[r2SCAN+rVV10] Ag2Br3Cl [Pm]: per-atom electron population of the occupied Ag(4d) states = 9.6, occupied Ag 4d band center relative to the Fermi level = -3.59 eV, per-atom electron population of the occupied Br(4p) states = 5.3, occupied Br 4p band center relative to the Fermi level = -2.58 eV, per-atom electron population of the occupied Cl(3p) states = 5.5, occupied Cl 3p band center relative to the Fermi level = -2.86 eV
[r²SCAN] Cd2Mg2SeTe3 [P3m1]: calculated VBM–CBM gap = 1.75 eV
[r²SCAN] VNi5Cu2 [I4/mmm] (remark: metallic, and in good metals electrons carry most of the heat): ratio of bulk to shear moduli (K/G) = 2.36, longitudinal elastic wave velocity (vl) = 6.09 km s⁻¹, transverse sound velocity = 3.17 km s⁻¹, Debye velocity = 3.54 km s⁻¹, Debye temperature θD = 476 K, minimal lattice thermal conductivity (k_min) = 1.4 W m⁻¹ K⁻¹
[r2SCAN+rVV10] Sb8S9 [R-3m, #166] (remark: has imaginary modes; without LO-TO splitting): top zone-centre optical mode = 283 cm^-1
[r²SCAN] ZrNiCuAl [P6_3mc, #186]: electric field gradient (EFG) Vzz at aluminum nuclei = 4.07 ×10²¹ V/m², (Vxx − Vyy)/Vzz at the Al site = 0.00, modulus of the aluminum nuclear quadrupole coupling e²Qq/h = 14.4 MHz, highest NQR transition frequency for Al = 4.33 MHz
[r²SCAN] Sr2MgRh3As4 [P-4m2, #115]: modulus of the magnesium nuclear quadrupole coupling e²Qq/h = 1.23 MHz, highest NQR transition frequency for Mg = 0.370 MHz
[PBEsol] Pb4CdSTe4 [R-3m, #166], (0001)-plane biaxial strain: +1.6%, cell clamped out of plane (remark: without LO-TO splitting): top zone-centre optical mode = 177 cm^-1
[HSE06+BSE] NaCdIrH6 [F-43m, #216]: first bright exciton energy EX = 4.562 eV, index of refraction at 589 nm (excitons included) = 2.416
[r2SCAN+rVV10] C28H24N6NiO4S4 [P-1, #2]: density-of-states mass of conduction electrons = 7.1 mₑ, effective density of states at the conduction band edge at 300 K = 4.7e+20 cm⁻³, energy separation between the two lowest conduction bands = 0.02 eV, effective mass (holes) = 7.1 mₑ, hole density-of-states effective mass = 9.0 mₑ, effective DOS Nv (T = 300 K) = 6.7e+20 cm⁻³
[r2SCAN+rVV10 with HSE06 band edges] F-43m ZnS(110) on R-3m KHoS2(10-11) (remark: 4f levels left out): barrier height for holes going from the film to the substrate = -0.0576 eV, barrier height for electrons going from the substrate to the film = 0.166 eV
[r²SCAN] beta-gallium oxide [C2/m, #12], v(Ga)-H(i) complex (remark: v_Ga–H_i can rearrange into a lower defect): metastable (0/1-) acceptor level above the valence band = 0.36 eV
[r²SCAN] film of crystalline TiVC2 on Al2O3, with 4.5 interfacial O atoms per nm² (remark: a learned potential made the glass): work function of the separated electrode = 4.789 eV
[r2SCAN+rVV10] La6NiBi2 [P-62m]: per-atom electron population of the occupied La(5d) states = 2.3, occupied La 5d band center relative to the Fermi level = -1.52 eV, per-atom electron population of the occupied La(4f) states = 0.1, occupied La 4f band center relative to the Fermi level = -1.22 eV, per-atom electron population of the occupied Ni(3d) states = 8.8, occupied Ni 3d band center relative to the Fermi level = -1.93 eV
[r2SCAN+rVV10] zirconium monobromide (ZrBr) [R-3m, #166]: mean atomic volume = 25.1 Å³/atom; vs measured: volume = 24.86 Å³/atom (diffraction)
[r²SCAN] Sc4Rh2Cu3 [C2/m, #12]: mean Bader atomic volume of scandium = 10.9 Å^3, mean Bader atomic volume of rhodium = 24.8 Å^3, mean Bader atomic volume of copper = 17.7 Å^3
[r2SCAN+rVV10] Li2TlYBr6 [R3, #146]: formation energy = -1.71 eV per atom